Calculated properties

1. yttrium thiophosphate (YPS4) (P-1, No. 2): r2SCAN+rVV10 theoretical bandgap 2.37 eV
2. C4H12F4O2Se2Sn2 (P-1, No. 2): B1WC theoretical bandgap 4.78 eV
3. CaMg3(CO3)4 (R32): HSE06 theoretical bandgap 7.03 eV
4. W3Ta7 (C2/m, No. 12), in the unit cell of Nb3Ta7: BEEF-vdW theoretical bandgap 0.00 eV
5. RhCo3Ag3Au (P-4m2, No. 115): WC theoretical bandgap 0.00 eV
6. erbium sesquisulfide (Er2S3) (P21/m, No. 11): HSE06 (remark: 4f levels left out) theoretical bandgap 1.96 eV; vs experiment: Er2S3 (monoclinic, P21/m): band gap = 2.58 eV (single crystal)
7. Bi2WO6 (Pca21), on the r2SCAN structure: mTASK theoretical bandgap 3.09 eV
8. Rb4CuCdSnSb (Pmma, No. 51): evGW0 theoretical bandgap 1.09 eV
9. Rb3Bi2I6Cl3 (P-3m1, No. 164): r2SCAN+rVV10 theoretical bandgap 2.24 eV
10. Li2SnCl6 (P-31m): HSE06 theoretical bandgap 4.32 eV
11. Ca2CrNbO6 (P21/c, No. 14): GW (G0W0@r2SCAN) theoretical bandgap 3.05 eV
12. Y3RuPt2 (P4/mmm): r2SCAN theoretical bandgap 0.00 eV
13. Be2MnCl6 (C2/c, No. 15): HSE06 theoretical bandgap 5.97 eV
14. Gd2GeO5 (P21/c, No. 14): HSE06 theoretical bandgap 5.63 eV
15. GeBi2Te4 (R-3m, No. 166): r2SCAN+rVV10 theoretical bandgap 0.82 eV; vs experiment: band gap = 0.2 eV
16. Cs2PbGeBr6 (Fm-3m, No. 225): HSE06 theoretical bandgap 1.49 eV